DFT results

DFT-PBEsol predicts that IrRhCu2 in P3m1, trigonal (remark: without LO-TO splitting) has an ω_max(Γ) of 257 cm-1.

r2SCAN+rVV10 predicts that NaAs4O6I in P6/mmm has a lowest zone-centre optical mode frequency of -89 cm-1 and a highest zone-centre phonon wavenumber with the longitudinal-optical (LO) correction of 800 cm-1.

DFT-r2SCAN gives HfTi2O2 in Cmmm, orthorhombic a calculated VBM–CBM gap of 0.00 eV.

DFT-PBE gives PbSnSeTe in P4/mmm, tetragonal (-1.5% biaxial strain in the (001) plane) a ΔE vs. the undeformed cell of 5.860 meV atom⁻¹ and an average in-plane stress (tensile positive) of -1.956 GPa.

DFT-PBE gives TiSiC2 in P3m1, trigonal an average volume per atom of 11.8 A^3/atom.

DFT-r2SCAN gives CrB-type ThRh an average volume per atom of 23.2 A^3/atom.

PET-OMAD-S (machine-learned potential) predicts that Ga2Se3 (gallium(III) selenide) in R-3c, rhombohedral has an average volume per atom of 21.3 A^3/atom. Experimentally, Ga2Se3 (Cc) has a volume of 24.56 Å³/atom (diffraction).

DFT-r2SCAN predicts that KBa2Tl in Fm-3m, cubic has a formation energy per atom of -0.16 eV atom⁻¹.

DFT-r2SCAN gives Sc2Al in P-62c, hexagonal a magnetic moment of 0.34 μB/atom.

r2SCAN+rVV10 gives Sn2OBr2 in C2/m, monoclinic a D_calc of 4.66 g/cc, an energy above the lowest-energy combination of other phases of 51 meV atom⁻¹ and an E_coh of 3.58 eV atom⁻¹.

HSE06 with spin-orbit coupling predicts that BaB2O4 in R3c has a HSE06 direct–fundamental gap difference including SOC of 0.07 eV and a HSE06 band gap reduction due to spin-orbit coupling of 0.00 eV.

DFT-PBEsol predicts that rock-salt lead telluride (+1% biaxial strain in the (001) plane) has a lowest optical-branch frequency at the BZ center (negative for an imaginary mode) of 30.41 cm-1.

DFT-r2SCAN predicts that NiZrS2 in P3m1, trigonal has an average volume per atom of 17.0 A^3/atom.

r2SCAN+U predicts that Cs2AgCeI6 in Fm-3m has a D_calc of 4.56 g/cc and an energy above the lowest-energy combination of other phases of 17 meV atom⁻¹.

rev-vdW-DF2 predicts that BeSe (beryllium selenide) in P4/nmm, tetragonal has a D_calc of 3.95 g/cc. In the lab, BeSe (sphalerite, F-43m) shows a density of 4.315 g/cm³.

r2SCAN+rVV10 gives AcRh in Pm-3m, cubic a D_calc of 10.99 g/cc, an energy above the lowest-energy combination of other phases of 190 meV atom⁻¹, an E_coh of 5.36 eV atom⁻¹ and a total DOS at the Fermi energy of 0.61 per eV per atom.

DFT-r2SCAN predicts that YNi4Cd in F-43m, cubic (remark: the magnetic order is undecided) has a max. atomic moment of 0.21 Bohr magnetons, a magnetization of 0.09 T, an absolute value of the spin polarization at EF of 32 % and a magnetic energy difference ΔE = E_other − EFM (lowest-energy other order) of 2 meV per magnetic atom.

DFT-PBEsol gives Sc2AlP3 in P-6m2 a lattice constant a of 3.648 Å, a unit-cell edge length c of 9.275 Å, a D_calc of 3.260 g/cc, an average nearest-neighbor distance ⟨dNN⟩ of 2.600 Å, a minimum first-shell distance around Sc of 2.624 Å and a longest Sc bond length in the first coordination shell of 2.646 Å.

DFT-r2SCAN gives zinc-blende BP in F-43m a D_calc of 2.982 g/cc, an average nearest-neighbor distance ⟨dNN⟩ of 1.962 Å, a lattice constant a of 4.532 Å and a minimum nearest-neighbour distance for B of 1.962 Å. As measured, BP (F-43m) has a density of 2.97 g/cm³ (cubic) and a = 4.538 Å.

TASK gives tetragonal CsAuBr3 perovskite in I4/mmm a calculated Eg,dir^TASK − Eg,fund^TASK of 0.04 eV.

r2SCAN+rVV10 gives Gd3N2Br3 in P21/m, monoclinic a formation energy per atom of -1.98 eV atom⁻¹.

r2SCAN+D4 predicts that Te2SeO7 in Pmn21, orthorhombic has a D_calc of 4.86 g/cc and an energy above the lowest-energy combination of other phases of 32 meV atom⁻¹. In the lab, it shows a density of 4.85 g/cm³ (X-ray diffraction).

DFT-r2SCAN predicts that WTeO5 in P4 has a calculated VBM–CBM gap of 2.45 eV.

DFT-r2SCAN gives Sr4Fe3CrO8 in I4/mmm, tetragonal a max. atomic moment of 3.33 Bohr magnetons, a magnetization of 0.00 T, an absolute value of the spin polarization at EF of 98 % and a magnetic energy difference ΔE = E_other − EFM (lowest-energy other order) of -115 meV per magnetic atom.